Ba$_5$(AsO$_4$)$_3$Cl (barium chloroarsenate) (P6$_3$/m, hexagonal) | r2SCAN shifted to the HSE06 gap | ordinary index n$_o$ at 589 nm (E ⊥ c) 1.76 | refractive index for 589 nm light polarised parallel to the c-axis 1.77 [measured: refractive index = 1.88 (at 589 nm, in the basal plane), refractive index = 1.884 (at 589 nm, along c)]
S$_3$Sn$_5$Te$_2$ (C2/m, monoclinic) | SevenNet-l3i5 (machine-learned potential) | minimum optical phonon frequency ω$_{min}$ at the Γ point (imaginary modes negative) -61.88 cm-1
2H-BaNiO3 (P63/mmc), La on Ba's site | r2SCAN with HSE06 band edges (remark: further charges may be stable) | zero-phonon transition energy for hole capture by the q = 0 defect 2.37 eV | relaxation energy E$_{rel}$ (hole capture, initial charge 0) 0.97 eV | ⟨ħω⟩ (h⁺ capture, initial q = 0) 47 meV | crossing-point barrier for nonradiative multiphonon hole capture by the center in charge state 0 0.51 eV | free-to-bound emission peak (radiative hole capture, initial q = 0) 1.40 eV | emission linewidth at 300 K for hole capture by the 0 charge state 0.59 eV
Bi$_3$S$_6$Sb (P2$_1$/m, monoclinic) | hybrid DFT (HSE06) | computed E$_g$ (direct) 2.12 eV | bandgap calculated with spin–orbit coupling (SOC) 1.61 eV | theoretical density 6.01 g/cm^3 | E$_{compound}$ − E$_{competing}$ phases 3 meV atom⁻¹
Ca3Al2As4 (C2/c), +1.2% biaxial strain in the (010) plane | DFT (PBEsol) | minimum optical phonon frequency ω$_{min}$ at the Γ point (imaginary modes negative) 65.21 cm-1
Cu$_2$SiTe$_3$ (Cc, monoclinic) | perturbation theory (r2SCAN) | ε$_∞$ (AMSET input) 14.4
Au$_6$GaInSr$_2$ (C2/m, monoclinic) | DFT (r2SCAN) | NN Au–Ga separation 2.58 angstrom | NN Au–In separation 2.74 angstrom | NN Sr–Au separation 3.26 angstrom
Ba$_2$HfSe$_5$Zn (Cmc2$_1$, orthorhombic) | r2SCAN+rVV10 | rigidity modulus 24.0 GPa | Young modulus 61.1 GPa | Poisson's ratio 0.27 | theoretical density 6.10 g/cm^3 | bulk modulus 43.7 GPa | universal anisotropy index A^U 0.72
Rh$_3$Zr$_7$ (P6$_3$mc, hexagonal) | DFT (r2SCAN) | E$_f$ -0.5 eV atom⁻¹
Ba$_2$GdO$_4$ (I4/mmm, tetragonal) | DFT (r2SCAN) | visible light transmission (VLT) through a 10 nm film 96 % | width of the hyperbolic region 0.60 eV | average interband ε₂ between 800 and 2500 nm 2.8
Cr$_3$MgO$_{24}$S$_3$Se$_3$ (P1, triclinic) | r2SCAN+U | effective density of states at the valence band edge at 300 K 8.4e+20 cm^-3 | VB1–VB2 splitting in the spin channel of the VBM 0.01 eV | energy spacing ΔE between the α- and β-spin valence-band tops 0.62 eV
Al$_4$NiRhSc$_2$ (Amm2, orthorhombic) | DFT (r2SCAN) | 400–700 nm absorption cross section per volume of a sphere in water in the small-particle limit 18 μm²/μm³ | 700–1350 nm absorption cross section per volume of a sphere in water in the small-particle limit 5.5 μm²/μm³
W$_2$N (ditungsten nitride) (P6$_3$/mmc, hexagonal) | HSEsol (remark: without LO-TO splitting) | highest phonon wavenumber at q = 0 (without LO–TO splitting) 620 cm-1
Ba$_2$Cu$_5$LaS$_6$ (C2/m, monoclinic) | DFT (r2SCAN) | elastic modulus c$_{44}$ 28.3 GPa | elastic modulus c$_{55}$ 24.3 GPa | elastic modulus c$_{66}$ 41.0 GPa | elastic modulus c$_{15}$ 1.3 GPa | elastic modulus c$_{25}$ -7.1 GPa | elastic modulus c$_{35}$ 12.4 GPa
MgV$_4$O$_{10}$·4H$_2$O (P$\bar{1}$, triclinic) | r2SCAN+U | magnetization M 0.1 Bohr magnetons per atom
AgZn$_4$ (C2/m, monoclinic), (100) face, 11.8 Å thick layer | HSEsol | work function 4.3 eV
As$_2$InRbZn (C2/m, monoclinic) | hybrid DFT (HSE06) | computed band gap E$_g$ 1.1 eV
melt-quenched amorphous SiAlScON (26.5 at.% Si, 10.1 at.% Al, 2.3 at.% Sc, 39.7 at.% O and 21.4 at.% N) | a learned potential | mass per unit volume 2.753 g/cm^3 | atomic density (N) 80.619 atoms/nm³ | ⟨CN_cation⟩ 4.136
B$_2$GeO$_6$Sr (R$\bar{3}$, rhombohedral) | DFT (r2SCAN) | 4s orbital population per Ge atom (occupied states) 0.6 | occupied Ge 4s band center relative to the valence band maximum -8.38 eV | 4p orbital population per Ge atom (occupied states) 1.0 | occupied Ge 4p band center relative to the valence band maximum -5.35 eV | 2p orbital population per B atom (occupied states) 1.0 | occupied B 2p band center relative to the valence band maximum -4.21 eV
Ca$_2$O$_3$Zn (Cmc2$_1$, orthorhombic) | DFT (r2SCAN) | compression modulus 101 GPa
Ge$_7$Sn (P$\bar{4}$3m, cubic) | hybrid DFT (HSE06) | E$_f$ 0.0 eV atom⁻¹
orthorhombic perovskite strontium zirconate (Pnma, orthorhombic) | DFT (r2SCAN) | compression modulus 160 GPa [measured: bulk modulus = 157 GPa (powder, quoted from McKnight et al. and Knight and Bull)]
C12H14N6Ni (P-1) | r2SCAN+rVV10 | E$_f$ 0.0 eV atom⁻¹
BaGe$_2$Li (Pnma, orthorhombic), holes in the valence band | HSE06 + spin-orbit coupling | maximum power factor divided by relaxation time at 300 K 0.0067 ×10¹⁰ W/(m K² s) | maximum power factor divided by relaxation time at 600 K 0.038 ×10¹⁰ W/(m K² s) | maximum power factor divided by relaxation time at 900 K 0.16 ×10¹⁰ W/(m K² s)
Tl2Ac2NpS6 (C2/m) | r2SCAN+rVV10 | cell volume per atom 32 Å^3/atom
Bi$_4$Sr$_3$ (Cmcm, orthorhombic) | r2SCAN+rVV10 | absorptive part of the interband relative permittivity at 0.5 eV 31 | absorptive part of the interband relative permittivity at 0.75 eV 10 | absorptive part of the interband relative permittivity at 1 eV 14 | absorptive part of the interband relative permittivity at 1.25 eV 18 | absorptive part of the interband relative permittivity at 1.5 eV 23 | absorptive part of the interband relative permittivity at 2 eV 21
C$_4$HfTi$_5$ (P3m1, trigonal), at a pressure of 8 GPa | rev-vdW-DF2 | DOS within ~0.2 eV of E$_F$ 0.337 states/eV per atom
Ge$_2$MgZr$_2$ (P4/mbm, tetragonal) | DFT (r2SCAN) | magnitude of the Zr quadrupole coupling constant 30.2 MHz | max. NQR freq. (Zr) 8.26 MHz | EFG tensor eigenvalue V$_{zz}$ for Ge -6.40 ×10²¹ V/m² | asymmetry parameter of the electric field gradient at Ge 0.56 | magnitude of the Ge quadrupole coupling constant 30.3 MHz | max. NQR freq. (Ge) 4.93 MHz
C$_2$SeY$_2$ (C2/c, monoclinic) | DFT (r2SCAN) | Bader volume averaged over Y sites 14.8 Å³ | Bader volume averaged over C sites 14.7 Å³ | Bader volume averaged over Se sites 32.5 Å³
film of LaPt$_2$ on Ge(111) | DFT (r2SCAN) | specific interface energy γ$_i$ 0.12 J/m^2
MgO$_{12}$P$_3$TiW (Cc, monoclinic) | r2SCAN+U | single-axis rms displacement u$_{rms}$ (Mg, 0 K) 0.059 angstrom | single-axis rms displacement u$_{rms}$ (Ti, 0 K) 0.040 angstrom | single-axis rms displacement u$_{rms}$ (W, 0 K) 0.028 angstrom | single-axis rms displacement u$_{rms}$ (P, 0 K) 0.039 angstrom | single-axis rms displacement u$_{rms}$ (O, 0 K) 0.059 angstrom
PtSi$_3$Sr$_2$ (P6/mmm, hexagonal) | DFT (r2SCAN) | absorptive part of the interband relative permittivity at 0.5 eV 34 | absorptive part of the interband relative permittivity at 0.75 eV 42 | absorptive part of the interband relative permittivity at 1 eV 17 | absorptive part of the interband relative permittivity at 1.25 eV 9.3 | absorptive part of the interband relative permittivity at 1.5 eV 8.2 | absorptive part of the interband relative permittivity at 2 eV 7.6